Computed values

Within MS1, GaNa3Te4 in No. 121 is found to have an average DOS within approximately ±0.2 eV of the Fermi level of 0.993 states/eV per atom.

cubic antiperovskite Ca3OSi was studied in HSE06+SOC, where its S (undoped, 300 K) equals -28 μV/K, its S (undoped, 600 K) equals 40 μV/K and its S (undoped, 900 K) equals 56 μV/K.

Within PBEsol, HfZn5 in No. 65 is found to have a lowest zone-center optical phonon frequency (negative if imaginary) of 91.80 1/cm.

B2CaO6Ru in No. 148 was studied in r2SCAN shifted to the HSE06 gap, where its calculated absorption onset relative to the band gap equals 0.08 eV, its optical absorption coefficient for vertical transitions at a wavelength of 589 nm equals 0.00 per μm and its ideal PCE at 0.5 μm absorber thickness (direct transitions only) equals 13.2 %.

Co3RuSc4 in No. 123 was studied in r2SCAN, where its volume dependence of the magnetic moment, ∂ln m/∂ln V equals 2.04 and its bulk modulus equals 106 GPa.

ordered InP0.25Sb0.75 in No. 160 was studied in r2SCAN-L, where its calculated VBM–CBM gap equals 0.0 eV.

Ba3LiO6Os in No. 167 was studied in r2SCAN shifted to the HSE06 gap, where its zero-frequency electronic refractive index equals 2.10, its electronic dielectric constant equals 4.43, its refractive index at 589 nm equals 2.21, its static electronic birefringence equals 0.066, its Δn(589 nm) equals 0.130 and its νd equals 7.9.

Co5Si3 in No. 193 was studied in r2SCAN, where its maximum magnetic moment on an individual atom equals 1.06 μB, its volume magnetization μ0M equals 0.63 T, its abs(P(EF)) equals 52 % and its energy by which FM order is favored over the best competing order equals 31 meV per magnetic atom.

A Hg-on-Al antisite defect in defect chalcopyrite Al2HgSe4 (2b site (0, 0, 0.5), under growth conditions most favorable to the defect) was studied in r2SCAN with HSE06 band edges (remark: further charges may be stable), where its formation energy in the +3 charge state with the Fermi level at the valence band maximum equals 0.09 eV, its formation energy in the +1 charge state with the Fermi level at the valence band maximum equals 0.77 eV, its formation energy in the 0 charge state with the Fermi level at the valence band maximum equals 1.11 eV and its formation energy in the -1 charge state with the Fermi level at the valence band maximum equals 1.89 eV.

La3O6Y in No. 148 was studied in an estimate of Ce³⁺'s light (PBEsol ΔSCF and a learned potential's force constants), where its estimated Stokes shift for trivalent cerium equals 0.24 eV and its estimated bandwidth of each component of the Ce³⁺ emission doublet at 300 K equals 211 meV.

Nb3Ta4Zn in No. 123 was studied in r2SCAN, where its tantalum 5d density of states at the Fermi energy per eV per tantalum atom equals 1.01, its niobium 4d density of states at the Fermi energy per eV per niobium atom equals 1.13 and its zinc 3d density of states at the Fermi energy per eV per zinc atom equals 0.028.

C2CsN5 in No. 15 was studied in SevenNet-0+D3(BJ) (machine-learned potential), where its lowest zone-center optical phonon frequency (negative if imaginary) equals -49.45 1/cm.

A (0 0 1)-oriented surface of AsHf2SiTe2 in No. 115 was studied in r2SCAN+D4, where its electron work function equals 4.4 eV.

Within r2SCAN with HSE06 band edges, Cl on O's site in Li2O2 in C2/m is found to have a (1+/0) CTL above the VBM of 1.11 eV, a donor ionization energy (1+/0) of 3.79 eV, an acceptor ionization energy (0/1-) of 2.63 eV and a (0/1-) CTL below the CBM of 2.27 eV.

orthorhombic CuTe (001) on an orthorhombic Ca3VN3 (010) substrate, fit 2 was studied in r2SCAN+rVV10 (remark: this method failed a lab check: work of separation), where its work of separation equals 0.662 J/m².

GeHg2Se4 in No. 82 (carriers: holes) was studied in PBEsol, with HSE06's band energies, where its acoustic scattering fraction of the p-type resistivity ρac/ρ (nearest 5%) equals 5 % and its hole density-of-states effective mass (HSE06 bands) equals 0.57 m_0.

Within r2SCAN+rVV10 with HSE06 band edges, a Cr atom occupying an Al lattice site in Al2As4Ba2Ca in No. 12 is found to have a (1+/0) CTL above the VBM of 0.11 eV, a donor ionization energy (1+/0) of 0.73 eV, an acceptor ionization energy (0/1-) of 0.47 eV and a (0/1-) CTL below the CBM of 0.37 eV.

Within r2SCAN, sillenite Bi12GaO20 is found to have an electronic density of states N(EF) with SO coupling of 0.38 per eV per atom.

In2O6VZn in No. 1 was studied in r2SCAN+U, where its root-mean-square displacement of Zn along one axis at 298 K equals 0.086 Å, its root-mean-square displacement of In along one axis at 298 K equals 0.069 Å, its root-mean-square displacement of V along one axis at 298 K equals 0.065 Å and its root-mean-square displacement of O along one axis at 298 K equals 0.079 Å.

Within r2SCAN, Mg9SrZn2 in No. 141 is found to have a bare intraband plasma frequency ħω_p of 3.34 eV, a minimum unscreened plasma energy over polarizations of 2.96 eV, a lowest plasmon excitation energy of 10.63 eV, a LSPR quality factor −ε′/ε″ (λ = 633 nm) of 1.2, a solar absorptivity of the opaque material of 21 % and a luminous transmittance of a 10 nm thick film of 19 %.

a-La-Nb-Si-Bi-O (cation ratio La:Nb:Si:Bi = 50:19:17:14) was studied in r2SCAN+rVV10 (remark: a learned potential made the glass), where its mass density ρm equals 5.85 g cm⁻³.

AlFeMn in No. 107 was studied in r2SCAN, where its ε2^inter(3 eV) equals 11 and its ε2^inter(5 eV) equals 6.8.

AuLaO in No. 129 was studied in r2SCAN+SOC (remark: The undoped crystal's own electrons and holes change the coefficient by 10 μV/K or more up to 10¹⁹ per cm³ at 600 K and up to 10²⁰ at 900 K, and the second set's often at heavier doping and lower temperature too. Those values, of which some even have their sign reversed, hang on the gap, and on giving electrons and holes the same relaxation time. r2SCAN usually makes a gap too narrow. HSE06 gives these bands a gap of 0.34 eV), where its intrinsic electrical conductivity in the a direction divided by the relaxation time at 300 K equals 0.0010 ×10¹⁸ per Ω m s, its intrinsic electrical conductivity in the a direction divided by the relaxation time at 600 K equals 0.21 ×10¹⁸ per Ω m s, its intrinsic electrical conductivity in the a direction divided by the relaxation time at 900 K equals 1.6 ×10¹⁸ per Ω m s, its ratio of c-axis electrical conductivity to relaxation time at 300 K without doping equals 0.00090 ×10¹⁸ per Ω m s, its ratio of c-axis electrical conductivity to relaxation time at 600 K without doping equals 0.13 ×10¹⁸ per Ω m s and its ratio of c-axis electrical conductivity to relaxation time at 900 K without doping equals 0.66 ×10¹⁸ per Ω m s.

Sc2Te3 in C2/m was studied in r2SCAN+rVV10, where its bulk elastic modulus equals 43 GPa.

Within r2SCAN, CuLi2Sb in No. 216 (absolute temperature 300 K) is found to have a cutoff frequency for 50% of the phonon heat transport in 100 nm grains of 67 1/cm and a cutoff frequency for 90% of the phonon heat transport in 100 nm grains of 100 1/cm.

Within r2SCAN, IrO6Ra3 in No. 12 is found to have a calculated VBM–CBM gap of 0.8 eV.

Ag3AuBa2 in No. 69 was studied in r2SCAN, where its reflectance at 450 nm equals 50 %, its reflectance at 550 nm equals 52 %, its reflectance at 633 nm equals 57 % and its reflectance at 650 nm equals 58 %.

N2YZr in No. 166 was studied in r2SCAN, where its formation enthalpy equals -2.0 eV atom⁻¹.

Within r2SCAN, Tm6UO12 in R-3 (at 600 K) is found to have a 50% quantile of the κL-weighted phonon frequency distribution of 48 1/cm and a 90% quantile of the κL-weighted phonon frequency distribution of 169 1/cm.

Within r2SCAN, Co2MnSn in Fm-3m is found to have a formation enthalpy of -0.1 eV atom⁻¹. Experimentally, it has a formation enthalpy of -62.5 kJ/mol (at 298 K, by direct synthesis calorimetry).

S4Se2Sn3 in No. 12 (ε = -4.5% along [010], all other strain components zero) was studied in rVV10, where its lowest zone-center optical phonon frequency (negative if imaginary) equals 43.04 1/cm.

CdF2·2H2O in C2/m was studied in r2SCAN+rVV10, where its mean atomic volume equals 10 Å³/atom.